First-principles data

Within r2SCAN meta-GGA, hexagonal YNi4Ga [#187] is found to have a unscreened plasma energy of free electrons of 3.46 eV, a least unscreened plasma energy over polarisations of 2.74 eV, a lowest plasmon of 14.45 eV, a plasmonic quality −ε1/ε2 at 633 nm of 0.47, a sunlight absorbed by an opaque piece of 36 % and a daylight through a 10 nm film of 27 %. In experiments on the interface of Si with HfO2, the valence band offset is 3.1 eV (in size, film, XPS) and the conduction band offset is 2 eV (HfO2's edge is the higher, film, internal photoemission). cubic silicon(100)/tetragonal hafnium oxide (001) was studied in r2SCAN+rVV10 with HSE06 band edges, where its valence offset (film less substrate) equals 4.28 eV and its conduction offset (film less substrate) equals -0.91 eV. tetragonal Ca2Ni2O5 [#123] (+3.6% biaxial strain in the (110) plane) was studied in PBEsol+DMFT, where its largest lasting moment of a d shell in the paramagnet equals 0.563 μB and its largest instantaneous moment of a d shell equals 1.368 μB. In the lab, Co on InP shows a Schottky barrier for electrons of 0.46 eV ((100) face, 300 K, n-type, chemically etched surface, I-V) and a Schottky barrier for holes of 0.78 eV ((100) face, 300 K, p-type, chemically etched surface, photoresponse). P63/mmc Co(0001) on F-43m InP(110) was studied in r2SCAN+rVV10 with HSE06 band edges (remark: this method failed a lab check: a barrier's change between two metals on one substrate), where its electron barrier equals 0.149 eV and its hole barrier equals 1.23 eV. Within r2SCAN meta-GGA, Ag8Te3Se [P1] is found to have a shear modulus of 11.1 GPa, a Young's modulus of 30.6 GPa, a Poisson ratio of 0.37, a density of 7.84 g/cm³, a hydrostatic bulk modulus of 36.9 GPa and a universal anisotropy index of 1.3. Within r2SCAN meta-GGA, orthorhombic Y2Ru [#62] is found to have a net magnetic moment of 0.00 μB/atom. Within r2SCAN+rVV10, orthorhombic La4As3Te [#47] is found to have a states at the Fermi level of 0.28 per eV per atom. Within r2SCAN meta-GGA, Ag2Au4Sb [I4/mmm] is found to have a nearest neighbours (Ag–Ag) of 2.78 Å, a nearest neighbours (Au–Au) of 2.86 Å and a nearest neighbours (Au–Sb) of 2.91 Å. trigonal CaScPd2Ga2 [#164] was studied in r2SCAN meta-GGA, where its interband ε2 (3 eV) equals 10 and its interband ε2 (5 eV) equals 6.2. Within r2SCAN with spin–orbit coupling, holes in monoclinic Ag2IF·H2O [#4] is found to have a highest power factor over relaxation time (300 K) of 7.5 ×10¹⁰ W/(m K² s), a highest power factor over relaxation time (600 K) of 14 ×10¹⁰ W/(m K² s) and a highest power factor over relaxation time (900 K) of 19 ×10¹⁰ W/(m K² s). Experimentally, unstrained LiO (P63/mmc) has an optical gap of 3.0 eV (powder, 295 K, UV/Vis diffuse reflectance). hexagonal dilithium peroxide (-1.5% uniaxial strain along [1-100]) was studied in HSE06 hybrid DFT, where its calculated smallest direct gap equals 4.609 eV, its hole mass (harmonic mean over directions) equals 2.687 m_e, its median energy of the optical transitions equals 12.92 eV, its energy relative to the unstrained cell equals 0.969 meV/atom and its uniaxial stress, positive in tension equals -2.349 GPa. tetragonal Ta4CoAs [#124] was studied in r2SCAN meta-GGA, where its absorption of a small sphere in water (400 to 700 nm) equals 9.4 μm²/μm³ and its absorption of a small sphere in water (700 to 1350 nm) equals 3.5 μm²/μm³. Ta vacancy in Ba2LaTaO6 [C2/m] was studied in r2SCAN with HSE06 band edges (remark: further charges may be stable), where its transition level above valence band (-3/-4) equals 2.34 eV, its transition level below conduction band (-3/-4) equals 2.76 eV, its transition level above valence band (-4/-5) equals 2.35 eV and its transition level below conduction band (-4/-5) equals 2.75 eV. tetragonal LaPd2ZnGa [#119] was studied in r2SCAN meta-GGA, where its plasma frequency equals 5.43 eV, its rms Fermi velocity equals 6.38 ×10⁵ m/s, its resistivity times mean free path equals 11.0 ×10⁻¹⁶ Ω m², its lowest plasma frequency equals 3.79 eV, its highest plasma frequency equals 6.08 eV and its resistivity times mean free path along best axis equals 8.81 ×10⁻¹⁶ Ω m². Sr2GaSbS5 [Cmc21] was studied in r2SCAN meta-GGA (remark: has imaginary modes), where its most imaginary phonon frequency equals -44 cm-1, its highest phonon frequency equals 384 cm-1 and its highest longitudinal phonon frequency at gamma equals 384 cm-1. Within r2SCAN+rVV10 with HSE06 band edges, tetragonal digallium pentatelluride (121)/delafossite cuprous chromite (01-12) is found to have a valence offset (film less substrate) of 0.626 eV and a conduction offset (film less substrate) of -1.14 eV. Within r2SCAN meta-GGA, orthorhombic SrAuIn [#62] is found to have a calculated band gap of 0.00 eV. cubic K4PbPu3O12 [#229] was studied in r2SCAN meta-GGA, where its energy above hull equals 24 meV/atom, its cohesive energy equals 4.92 eV/atom, its density equals 6.67 g/cm³ and its formation energy with spin-orbit coupling equals -2.470 eV/atom. Na4Au2BiP [Amm2] was studied in r2SCAN meta-GGA, where its energy above hull equals 18 meV/atom, its cohesive energy equals 2.60 eV/atom, its density equals 6.24 g/cm³ and its formation energy with spin-orbit coupling equals -0.485 eV/atom. Within HSE06 hybrid DFT, orthorhombic CsMnPO4 [#33] is found to have a calculated least direct gap of 4.97 eV. Experiment gives unstrained AuIn2 (Fm-3m) a band gap of 0 eV (a metal, no gap). Within r2SCAN meta-GGA, orthorhombic AuIn2 [#62] (-0.8% biaxial strain in the (100) plane) is found to have a calculated band gap of 0.00 eV. Within r2SCAN meta-GGA, the trigonal Sc3Mg2Os(10-12) surface [#164] is found to have a surface energy of 1.24 J/m2. trigonal BiUVO6 [#163] was studied in r2SCAN+U, where its energy above hull equals 108 meV/atom and its density equals 7.85 g/cm³. Electron transport in rhombohedral NaErS2 [#166] was studied in r2SCAN with spin–orbit coupling, where its highest power factor over relaxation time (300 K) equals 13 ×10¹⁰ W/(m K² s), its highest power factor over relaxation time (600 K) equals 35 ×10¹⁰ W/(m K² s) and its highest power factor over relaxation time (900 K) equals 63 ×10¹⁰ W/(m K² s).